DFT results

| compound | space group | case | expt. | functional | result |
|---|---|---|---|---|---|
| BaSnAs | P4/nmm, #129 | - | - | r²SCAN | formation energy -0.89 eV per atom |
| YSBr | Pmmn, #59 | - | - | HSE06+D3 | calculated band gap 3.79 eV |
| bct Sn | I4/mmm, #139 | - | volume = 29.51 Å³/atom (diffraction) | GGA-PBE | volume 27.7 Å³ per atom |
| Cu2IBr | P-4m2 | temperature: 300, carriers: holes, doping: 19 | - | AMSET in r²SCAN with spin-orbit coupling | mobility of holes at 300 K by AMSET 13 cm²/(V s); Seebeck coefficient with 10¹⁹ holes per cm³ at 300 K by AMSET 364 μV/K; peak power factor with holes at 300 K by AMSET 14.6 μW/(cm K²) |
| Hf3TiN4 | P4/mmm, #123 | on the lattice of Hf3ZrN4 | - | LDA | density of states within about 0.2 eV of the Fermi level 0.358 states/eV per atom |
| BeTe | F-43m | - | - | r²SCAN's bands and phonons, by Fröhlich's formula | Fröhlich coupling α of the more strongly coupled carrier, with r2SCAN's phonons 0.20 |
| KPtZn | P4/nmm, #129 | - | - | r²SCAN | volume 24.4 Å³ per atom |
| NiAs-type NbS | - | - | - | anisotropic Eliashberg theory in PBEsol | superconducting temperature by anisotropic Eliashberg theory 16.3 K |